Simulation summary

Measurements on PtTe2 (P-3m1) find a density of 10.16 g/cm³ (moncheite) and a formation enthalpy of -81 kJ/mol, or -0.28 eV/atom (powder, 298.15 K, calorimetry). r2SCAN+rVV10 gives moncheite (platinum ditelluride) (PtTe2) an energy above hull of 0.0 meV/atom, a cohesive energy of 4.14 eV/atom, a states at Fermi level of 0.40 per eV per atom, an unenhanced Sommerfeld coefficient of 2.85 mJ/(mol K²), a density of 9.97 g/cm³ and a formation energy with spin-orbit coupling of -0.400 eV/atom.

r2SCAN+rVV10 predicts that Sn2SrP2 (space group #166) has an energy above hull of 0.0 meV/atom, a cohesive energy of 3.82 eV/atom, a states at Fermi level of 0.03 per eV per atom, an unenhanced Sommerfeld coefficient of 0.35 mJ/(mol K²), a density of 4.99 g/cm³ and a formation energy with spin-orbit coupling of -0.617 eV/atom.

r²SCAN gives Zn4TaZr (space group #216) an energy above hull of 44 meV/atom, a cohesive energy of 3.48 eV/atom, a states at Fermi level of 0.51 per eV per atom, an unenhanced Sommerfeld coefficient of 7.26 mJ/(mol K²), a density of 9.51 g/cm³ and a formation energy with spin-orbit coupling of -0.223 eV/atom.

Experimentally, NiLa (Cmcm) has a Sommerfeld coefficient of 5 mJ/(mol K²). r²SCAN predicts that NiLa (space group #63) has a superconducting gap of 0.41 meV, a gap spread of 38 %, a London penetration depth of 58 nm, a coherence length of 140 nm, a Sommerfeld coefficient with phonon enhancement of 6.5 mJ/(K² mol of formula units) and a states of both spins at Fermi level of 0.79 per eV per atom.

r²SCAN gives SrMg2Ge2 (space group I4/mmm) an energy above hull of 0.0 meV/atom, a cohesive energy of 3.12 eV/atom, a states at Fermi level of 0.23 per eV per atom, an unenhanced Sommerfeld coefficient of 2.70 mJ/(mol K²) and a density of 4.00 g/cm³.

r²SCAN gives Ga12Zn6Mg (space group #148) an energy above hull of 92 meV/atom, a cohesive energy of 2.28 eV/atom, a states at Fermi level of 0.31 per eV per atom, an unenhanced Sommerfeld coefficient of 13.9 mJ/(mol K²) and a density of 6.15 g/cm³.

r2SCAN+rVV10 predicts that CaLaAgTe3 (space group P21/m) has an isochoric heat capacity (50 K) of 76.8 J/(mol K), an isochoric heat capacity (100 K) of 121.8 J/(mol K), an isochoric heat capacity (200 K) of 141.6 J/(mol K), an isochoric heat capacity (298 K) of 145.8 J/(mol K), an isochoric heat capacity (600 K) of 148.8 J/(mol K) and an isochoric heat capacity (1000 K) of 149.4 J/(mol K).

r²SCAN gives Ni4ZrHf2Ge4 (space group #71) an energy above hull of 0.0 meV/atom, a cohesive energy of 5.50 eV/atom, a states at Fermi level of 0.27 per eV per atom, an unenhanced Sommerfeld coefficient of 6.9 mJ/(mol K²), a density of 9.95 g/cm³ and a formation energy with spin-orbit coupling of -0.724 eV/atom.

r²SCAN predicts that In3Ni4La2 (space group #64) has an energy above hull of 65 meV/atom, a cohesive energy of 4.12 eV/atom, a states at Fermi level of 0.63 per eV per atom, an unenhanced Sommerfeld coefficient of 13.41 mJ/(mol K²) and a density of 8.22 g/cm³.

r²SCAN gives Cr11Mo5 (space group #6) an energy above hull of 115 meV/atom, a cohesive energy of 4.04 eV/atom, a states at Fermi level of 0.22 per eV per atom, an unenhanced Sommerfeld coefficient of 8.5 mJ/(mol K²) and a density of 7.90 g/cm³.

r²SCAN gives ZnPdTm (space group #62) an energy above hull of 0.0 meV/atom, a states at Fermi level of 0.41 per eV per atom, an unenhanced Sommerfeld coefficient of 2.91 mJ/(mol K²) and a density of 10.13 g/cm³.

r2SCAN, harmonic, at constant volume gives Zn4CuCa (space group #187) (element: Zn) a harmonic heat capacity at 298 K by r2SCAN of 143.4 J/(mol K).